Simulation summary

According to r2SCAN with HSE06 band edges, a substitutional N impurity at the S site in ordered AgGaSe$_{1.5}$S$_{0.5}$ [C2] has a number of unpaired electrons per defect of charge 0 of 1 and a number of unpaired electrons per defect of charge -1 of 0.00.
At the DFT-r2SCAN level, Y$_{2}$SiMoO$_{8}$ [I$\bar{4}$] (under biaxial strain of -1.2% in the (001) plane) shows a (001) out-of-plane strain of 1.006 %.
At the DFT-r2SCAN level, amorphous Si$_{0.74}$Mg$_{0.26}$O$_{1.35}$N$_{0.26}$ (remark: a learned potential made the glass) shows a zero-frequency dielectric constant of 6.137.
According to rev-vdW-DF2, GeBi$_{2}$Sb$_{2}$Te$_{7}$ [P$\bar{3}$m1] (remark: doubtful: the gap is so narrow that the bands may be inverted) has a CBM effective mass of 0.10 mₑ.
According to DFT-r2SCAN, the (221) surface of Nb3Sb [Pm-3n] has an E$_{surf}$ of 2.15 J/m².
According to DFT-r2SCAN, HfZr3Sb4 [R3] has an imaginary part of the dielectric constant due to interband transitions at 3 eV of 14 and an imaginary part of the dielectric constant due to interband transitions at 5 eV of 13.
At the r2SCAN shifted to the HSE06 gap level, LiTaN$_{2}$ [C2/c] shows a n(0) of 2.94, an electronic part of the relative permittivity (ε$_{el}$) of 8.64, a refractive index at a wavelength of 589 nm of 3.27, a double refraction at long wavelengths of 0.252, a birefringence at a wavelength of 589 nm of 0.340 and a direct absorption onset at α = 1 μm⁻¹ of 2.64 eV.
At the r2SCAN+rVV10 level, HfZr$_{2}$S$_{6}$ [C2/m] shows a CBM effective mass of 0.72 mₑ.
According to r2SCAN+rVV10, SmTe$_{3}$ [Cmcm] has a B$_{0}$ of 46 GPa.
According to BEEF-vdW, ErPdSb [F-43m] has a unit-cell parameter a of 6.599 Å. Experimentally, it has a = 6.472 Å (single crystal, single-crystal X-ray diffraction).
According to DFT-r2SCAN, BeAs$_{2}$ [P2$_{1}$/c] has a conduction-band density-of-states effective mass of 1.5 mₑ, a conduction-band effective DOS at 300 K of 4.6e+19 cm^-3, an E$_{CB2}$ − E$_{CB1}$ of 0.00 eV, an effective mass of holes of 0.36 mₑ, a hole density-of-states effective mass of 0.91 mₑ and an effective valence band density of states (300 K) of 2.2e+19 cm^-3.
At the DFT-r2SCAN level, Cr$_{5}$MnIr$_{6}$ [Immm] shows a plasma frequency ω$_{p}$ of 4.13 eV, a v$_{F}$,rms of 2.72 ×10⁵ m/s, a ρ·λ of 8.94 ×10⁻¹⁶ Ω m², a minimum plasma frequency of 3.65 eV, a maximum plasma frequency of 4.82 eV and a resistivity × MFP along the best axis of 7.02 ×10⁻¹⁶ Ω m².
At the PET-OMat-S+D3(BJ) (machine-learned potential) level, ordered InP$_{0.75}$Sb$_{0.25}$ [Amm2] shows a frequency of the lowest Γ-point optical mode (negative values denote imaginary frequencies) of 29.80 cm⁻¹.
According to PET-OMAD-S (machine-learned potential), ZrTa$_{2}$C$_{2}$ [Immm] has a frequency of the lowest Γ-point optical mode (negative values denote imaginary frequencies) of 164.9 cm⁻¹.
At the DFT-r2SCAN level, Sr$_{3}$Zn$_{3}$Al [C2/m] shows a Sr 4d partial density of states at the Fermi level per eV per Sr atom of 0.79, a Zn 3d partial density of states at the Fermi level per eV per Zn atom of 0.008 and an Al 3p partial density of states at the Fermi level per eV per Al atom of 0.68.
According to vdW-DF3-opt2, a nanosheet of PdNb$_{2}$S$_{4}$Se$_{2}$ [C2/m] (2 monolayers) has a cleaving energy of 0.40 J/m².